DFT results

r2SCAN with HSE06 band edges run on β-calcium tetraborate, germanium substitutional on boron, Wyckoff position 4b at (0.12, 0.67, 0.49), most favourable chemical potential limit for the defect finished: formation energy with the Fermi level at midgap = 3.25 eV
DFT (PBEsol) run on hexagonal intermetallic Hf2Al (space group P6_3/mmc, No. 194) finished: second-order elastic constant C33 = 225.8 GPa, second-order elastic constant C44 = 66.48 GPa, intraband plasma frequency ωp (isotropic average) = 4.006 eV, ωp (basal plane) = 3.805 eV, intraband plasma frequency ωp (E ∥ c) = 4.379 eV, (ρλ)_avg over directions = 11.99 10⁻¹⁶ Ω m²
r2SCAN+rVV10 run on monoclinic Cs6AuH5 (cesium gold hydride) (space group C2/m, No. 12) finished: volume = 33.7 Å³ per atom
DFT (r2SCAN) run on cubic VFeNiSi (vanadium iron nickel silicide) (space group F-43m, No. 216) finished: magnetization M = 0.20 Bohr magnetons per atom
DFT (PBEsol) run on rhombohedral intermetallic Lu3Fe2Co6Ni (space group R-3m, No. 166) finished: volume = 13.5 Å³ per atom
DFT (r2SCAN) run on Zr2.25Rh0.75N4 (space group Pnma, No. 62), substitutionally disordered alloy finished: ΔE_mix = 74.7 meV/atom, regular-solution interaction parameter = 0.930 eV per shared site, net spin magnetization = 0.04 Bohr magnetons per atom, ρ = 6.75 g/cm3, deviation from Vegard's law, (V − V_Vegard)/V_Vegard = -0.1 %
r2SCAN+rVV10 run on monoclinic Rb3AcNp2S6 (rubidium actinium neptunium sulfide) (space group C2/m, No. 12) finished: volume = 29.9 Å³ per atom
DFT (r2SCAN) run on orthorhombic Co4Al3Ge (cobalt aluminum germanide) (space group Pmmm, No. 47) (remark: metallic, and in good metals electrons carry most of the heat) finished: bulk/shear modulus ratio = 1.63, longitudinal acoustic velocity = 6.94 km s⁻¹, speed of sound (transverse waves) = 4.03 km s⁻¹, mean sound velocity vm = 4.47 km s⁻¹, Debye temperature (ΘD) = 590 K, κL,min = 1.6 W/mK
DFT (PBEsol) run on monoclinic In4SSe (space group C2/m, No. 12), +1% biaxial strain parallel to (001) finished: density of electronic states g(E) within roughly 0.2 eV on either side of the Fermi level = 0.315 states/eV per atom, strain energy = 0.546 meV/atom, mean in-plane stress (negative in compression) = 0.296 GPa
r2SCAN+rVV10 run on a-Si–B–Zr–O (21.4 at.% Si, 7.3 at.% B, 5.9 at.% Zr and 65.5 at.% O) (remark: a learned potential made the glass) finished: amorphous limit of thermal conductivity (Cahill–Pohl) at 300 K = 0.95 W/mK, Cahill-Pohl lower limit to the thermal conductivity at high T = 1.1 W/mK, longitudinal sound velocity vl = 5.23 km s⁻¹, shear wave speed = 3.02 km s⁻¹
r2SCAN with HSE06 band edges run on orthorhombic Ba4PtTi2O10 (barium platinum titanium oxide) (space group Cmce, No. 64), nitrogen substitutional on oxygen, at (0.23, 0.11, 0.96), Wyckoff 16g, synthesis conditions most conducive to this defect finished: formation energy with the Fermi level at midgap = 3.67 eV
DFT (r2SCAN) run on hexagonal Y6PdGe2 (yttrium palladium germanide) (space group P-62m, No. 189) finished: unsigned quadrupole coupling constant (QCC) of Ge = 11.8 MHz, position of the highest-frequency peak in the germanium NQR spectrum = 1.96 MHz
DFT (r2SCAN) run on eringaite (calcium scandium silicate) finished: average on-site IFC (Ca) = 138 N/m, average on-site IFC (Sc) = 285 N/m, average on-site IFC (Si) = 682 N/m, average on-site IFC (O) = 275 N/m
DFT (r2SCAN) run on Sr2Ga3Si (space group Fmmm) finished: mean net atomic charge of Sr from Bader analysis = 1.37 e, mean net atomic charge of Ga from Bader analysis = -0.60 e, mean net atomic charge of Si from Bader analysis = -0.95 e
DFT (r2SCAN) run on orthorhombic intermetallic Ta5Ru6Rh (space group Immm, No. 71) finished: colour parameter L* = 80, CIE 1976 a* coordinate = 0.00, b* value = -1, C*ab = 1
hybrid DFT (HSE06) run on FeSi-type ruthenium monosilicide, uniaxial [001] strain of -3% finished: lowest zone-center optical phonon frequency (negative if imaginary) = 178.4 1/cm
DFT (r2SCAN) run on orthorhombic intermetallic Y6Pt2Sn (space group Immm, No. 71) finished: electron occupation of the 4d subshell per yttrium atom = 2.0, DOS-weighted average of E − EF over occupied Y 4d states = -1.85 eV, electron occupation of the 5d subshell per platinum atom = 8.9, DOS-weighted average of E − EF over occupied Pt 5d states = -3.87 eV, electron occupation of the 5s subshell per tin atom = 1.4, DOS-weighted average of E − EF over occupied Sn 5s states = -7.78 eV
DFT (r2SCAN) run on delafossite CuAlO2 (space group R-3m), +2% uniaxial strain along [0001] (remark: without LO-TO splitting) finished: highest optical phonon frequency at Γ = 744 1/cm [experiment: unstrained CuAlO2 (rhombohedral delafossite, R-3m): highest zone-centre phonon = 767.2 cm⁻¹ (Raman spectroscopy)]
DFT (r2SCAN) run on rhombohedral Ca2Rh3Sb (calcium rhodium antimonide) (space group R-3m, No. 166) finished: elastic tensor component C11 = 189 GPa, elastic tensor component C12 = 65.3 GPa, elastic tensor component C13 = 85.7 GPa, elastic tensor component C33 = 223 GPa, elastic tensor component C44 = 40.3 GPa, elastic tensor component C14 = 13.6 GPa
hybrid DFT (HSE06) run on Cu2BeGeTe4 (space group I-4), (001) surface, ending in half a plane of CuGe over 2 Te, from the bulk band edges finished: surface electron affinity (EA) = 4.12 eV
DFT (r2SCAN) run on orthorhombic intermetallic Ca3Au9Al2 (space group Immm, No. 71) finished: bare Drude plasma energy = 4.93 eV, lowest principal unscreened plasma frequency = 4.28 eV, plasmonic figure of merit −ε′/ε″ at 633 nm = 0.83, percentage of solar radiation absorbed by an opaque slab = 29 %, luminous transmittance T_lum for a 10 nm thin film = 32 %, width of the energy range where the principal components of Re ε differ in sign = 0.00 eV
DFT (r2SCAN) run on triclinic Fe3Al2Si3 (iron aluminum silicide) (space group P-1, No. 2), (0 0 1) face, Si termination above Fe, from the bulk band edges finished: surface electron affinity (EA) = 4.07 eV
DFT (r2SCAN) run on monoclinic Ag2Cu3F10 (silver copper fluoride) (space group C2/m, No. 12) (remark: metallic, and in good metals electrons carry most of the heat) finished: κL,min = 0.80 W/mK
DFT (r2SCAN) run on orthorhombic Ti6C4As (space group Cmcm, No. 63) finished: real part of the relative permittivity at 633 nm = 7.0, imaginary part of the relative permittivity at 633 nm = 18
DFT (r2SCAN) run on columbite-type zinc metavanadate, V–Zn exchange defect, charge: 0 finished: site-exchange energy for two neighboring atoms = 1.68 eV
DFT (PBEsol) run on monoclinic Ti8Co4SnSb3 (titanium cobalt tin antimonide) (space group Cm, No. 8) finished: ρ = 6.914 g/cm3, average nearest-neighbor distance = 2.442 Å, unit cell dimension a = 10.78 Å, b = 7.208 Å, c = 7.526 Å, interaxial angle β in the conventional cell = 115.1 deg
DFT (r2SCAN) run on triclinic K2Ni2ZrS4 (potassium nickel zirconium sulfide) (space group P-1, No. 2) finished: VBM-referenced center of mass of the occupied S 3p partial DOS = -4.08 eV
r2SCAN+U run on monoclinic V3O(PO4)3 (space group P2_1/m, No. 11) finished: energy above the convex hull = 48 meV/atom, ρ = 3.15 g/cm3
DFT (r2SCAN) run on monoclinic intermetallic Ca2Pd2Zn (space group C2/c, No. 15) finished: electric field gradient (EFG) Vzz at calcium nuclei = 2.65 ×10²¹ V/m², quadrupole asymmetry parameter for calcium = 0.60, unsigned quadrupole coupling constant (QCC) of Ca = 2.61 MHz, position of the highest-frequency peak in the calcium NQR spectrum = 0.539 MHz, electric field gradient (EFG) Vzz at palladium nuclei = -12.7 ×10²¹ V/m², quadrupole asymmetry parameter for palladium = 0.68
DFT (r2SCAN) run on Mg2Mn3TiS8 (space group C2/m) finished: mean net atomic charge of Mg from Bader analysis = 1.68 e, mean net atomic charge of Mn from Bader analysis = 1.35 e, mean net atomic charge of Ti from Bader analysis = 1.90 e, mean net atomic charge of S from Bader analysis = -1.16 e
DFT (r2SCAN) run on orthorhombic intermetallic Pd3Cu13 (space group Amm2, No. 38) finished: volume = 12.2 Å³ per atom
DFT (r2SCAN) run on tetragonal intermetallic FeIr5 (space group P4/mmm, No. 123) finished: bulk modulus K = 326 GPa